First-principles data

| compound | space group | system | experiment | functional | remark | result |
|---|---|---|---|---|---|---|
| Zn6AuPt2 | No. 71 | - | - | DFT-r2SCAN | - | spectral reflectance R(λ) at 450 nm 66 %; spectral reflectance R(λ) at 550 nm 75 %; spectral reflectance R(λ) at 633 nm 76 %; spectral reflectance R(λ) at 650 nm 76 % |
| C12H32Br2CoO10 | No. 2 | - | - | r2SCAN+rVV10 | - | mean-field ordering temperature 5.5 K; Weiss temperature -5.5 K; width of the magnon spectrum 0.95 meV; largest spin-wave velocity 0.92 km s⁻¹ |
| Sn4Mn4La3 | No. 71 | - | - | DFT-r2SCAN | - | cell volume per atom 24.8 Å³ per atom |
| Bi5Ga | No. 15 | under an applied pressure of 6 GPa | - | SOGGA | - | theoretical VBM–CBM gap 0.00 eV |
| MnTlLi2Cl8 | No. 2 | - | - | r2SCAN+U | - | μ_0M_s 0.17 T |
| C13H15NO5 | No. 2 | - | - | r2SCAN+rVV10 | - | cell volume per atom 8.4 Å³ per atom |
| BaSO4 | No. 121 | - | BaSO4 (Pnma): volume = 14.44 Å³/atom (diffraction) | DFT-r2SCAN | - | cell volume per atom 16.6 Å³ per atom |
| HfOS | P213 | - | - | DFT-r2SCAN | - | average vibrational frequency of the hafnium atoms 146 cm-1; average vibrational frequency of the oxygen atoms 457 cm-1; average vibrational frequency of the sulfur atoms 281 cm-1 |
| ZnTm2BaO5 | No. 62 | - | - | DFT-r2SCAN | - | Ba root mean square displacement (1D RMSD) at 298 K 0.081 Å; Tm root mean square displacement (1D RMSD) at 298 K 0.061 Å; Zn root mean square displacement (1D RMSD) at 298 K 0.070 Å; O root mean square displacement (1D RMSD) at 298 K 0.080 Å |
| Ir7Rh2La3 | No. 166 | - | - | DFT-r2SCAN | metallic, and in good metals electrons carry most of the heat | Pugh ratio (K/G) 3.27; vl 4.32 km s⁻¹; sound velocity vT (shear mode) 2.01 km s⁻¹; vm 2.27 km s⁻¹; characteristic Debye temperature Θ 256 K; lower limit of lattice thermal conductivity 0.67 W/mK |
| ULi8Se6 | No. 148 | - | - | DFT-r2SCAN | - | electric field gradient (EFG) Vzz at selenium nuclei -2.15 ×10²¹ V/m²; EFG asymmetry parameter η at the Se site 0.21 |
| CrCuO2 | No. 63 | - | CrCuO2 (R-3m): volume = 10.91 Å³/atom (diffraction) | DFT-r2SCAN | - | cell volume per atom 10.8 Å³ per atom |
| ZnMn2V | No. 123 | (1 1 0) face, 8.2 Å thick film | - | EV93 | doubtful | theoretical VBM–CBM gap 0.00 eV |
| TaAgS3 | No. 63 | - | - | r2SCAN+SOC | The undoped crystal's own electrons and holes change the coefficient by 10 μV/K or more up to 10¹⁹ per cm³ at 300 K, up to 10²⁰ at 600 K and up to 10²⁰ at 900 K, and the second set's often at heavier doping and lower temperature too. Those values hang on the gap, and on giving electrons and holes the same relaxation time. r2SCAN usually makes a gap too narrow. HSE06 gives these bands a gap of 0.41 eV | undoped electrical conductivity over relaxation time along the a axis at room temperature 0.44 ×10¹⁸ per Ω m s; undoped electrical conductivity over relaxation time along the a axis at 600 K 1.4 ×10¹⁸ per Ω m s; undoped electrical conductivity over relaxation time along the a axis at 900 K 2.7 ×10¹⁸ per Ω m s; σbb/τ at zero doping and T = 300 K 0.45 ×10¹⁸ per Ω m s; σbb/τ at zero doping and T = 600 K 1.5 ×10¹⁸ per Ω m s; σbb/τ at zero doping and T = 900 K 3.0 ×10¹⁸ per Ω m s |
| ordered Mg0.5Cd0.5S | No. 8 | positive charge carriers (holes) | - | r2SCAN+SOC | - | S (300 K, doping 1e+18 cm⁻³) 564 μV/K; S (300 K, doping 1e+19 cm⁻³) 368 μV/K; S (300 K, doping 1e+20 cm⁻³) 196 μV/K; S (300 K, doping 1e+21 cm⁻³) 93 μV/K |
| Na2Si2O5 | No. 14 | (1 0 -2) face, top layer O, then O and Si, from the bulk band edges | - | DFT-r2SCAN | - | surface electron affinity χ 2.32 eV |
| ordered Cd0.2Zn0.8Se0.8S0.2 | No. 44 | - | - | DFT-r2SCAN | signs depend on the cell's orientation | electronic EO coefficient r42^el -2.23 pm/V; electronic EO coefficient r51^el 2.27 pm/V; electronic EO coefficient r13^el 2.27 pm/V; electronic EO coefficient r23^el -2.24 pm/V; electronic EO coefficient r33^el 0.00 pm/V |
| NiZnSn | F-43m | - | - | DFT-r2SCAN | - | N(EF) with SOC 0.42 per eV per atom |
| TaGdSr2O6 | No. 14 | gadolinium-155 Mössbauer spectra | - | DFT-r2SCAN | - | Gd isomer shift relative to the SmPd3 source 0.44 mm/s; electric quadrupole interaction parameter eQV_zz for gadolinium 1.58 mm/s; electric field gradient (EFG) Vzz at gadolinium nuclei 3.59 ×10²¹ V/m²; EFG asymmetry parameter η at the Gd site 0.24 |
| TcCs2Br5Cl | No. 107 | - | - | r2SCAN+SOC | - | MAE per unit volume 0.34 MJ/m³; MCA energy 0.62 meV per magnetic atom |
| Sc6NiGa2 | P-62m | - | - | DFT-PBEsol | - | DOS within ~0.4 eV of EF 1.297 states/eV per atom; spin polarisation near the Fermi level 5.15 %; maximum local spin moment 0.177 Bohr magnetons |
| Al2ZnGeN4 | No. 121 | point defect Si_Al, Δμ from equilibrium with the host's decomposition products | - | r2SCAN with HSE06 band edges | - | formation energy (EF = Eg/2) 0.28 eV |
| Os2NiNa3O9 | No. 164 | - | - | r2SCAN+U | - | mean Bader atomic volume of sodium 8.5 Å3; mean Bader atomic volume of nickel 8.1 Å3; mean Bader atomic volume of osmium 9.5 Å3; mean Bader atomic volume of oxygen 13.0 Å3 |
| InRh4Sc3 | No. 166 | - | - | DFT-r2SCAN | - | maximum phonon energy 38 meV |
| W5Ta4Ti | No. 123 | - | - | DFT-r2SCAN | - | ε2 at 3 eV excluding the intraband (Drude) term 17; ε2 at 5 eV excluding the intraband (Drude) term 22 |
| YLa3P4 | No. 65 | - | - | r2SCAN+rVV10 | - | ε2 at 0.5 eV excluding the intraband (Drude) term 8.9; ε2 at 0.75 eV excluding the intraband (Drude) term 10; ε2 at 1 eV excluding the intraband (Drude) term 9.5; ε2 at 1.25 eV excluding the intraband (Drude) term 8.7; ε2 at 1.5 eV excluding the intraband (Drude) term 8.3; ε2 at 2 eV excluding the intraband (Drude) term 8.5 |
| SnBeAg2S4 | No. 82 | point defect Sr_Ag, 2a (0, 0, 0), allowed μi giving the lowest defect ΔHf | - | r2SCAN with HSE06 band edges | further charges may be stable | formation energy (EF = Eg/2) 1.28 eV |
| SnAuCu | No. 216 | - | - | DFT-HSE06 | without LO-TO splitting | highest Γ-point phonon frequency 153 cm-1 |
| Sn2Pd2MgLi2 | No. 166 | - | - | DFT-r2SCAN | - | N(EF) with SOC 0.25 per eV per atom |
| Pd3Hf | No. 221 | - | - | DFT-r2SCAN | - | electric field gradient (EFG) Vzz at hafnium nuclei 0.00 ×10²¹ V/m²; electric field gradient (EFG) Vzz at palladium nuclei -9.01 ×10²¹ V/m²; EFG asymmetry parameter η at the Pd site 0.00; magnitude of e²qQ/h at the Pd site 144 MHz; max. NQR freq. (Pd) 43.1 MHz |
| low quartz (SiO2) | - | N_O-Mg_Si | - | DFT-HSE06 | Mg_Si–N_O can rearrange into a lower defect; shallow levels aren't counted | highest stable charge state q_max 2 e |
| c-In2O3 | - | V_In-Mo_In | - | PBE0 | at or just beyond a band edge in HSE06 | charge-state transition level (-/0) referenced to the VBM 2.99 eV; charge-state transition level (-/0) under the CBM 0.31 eV |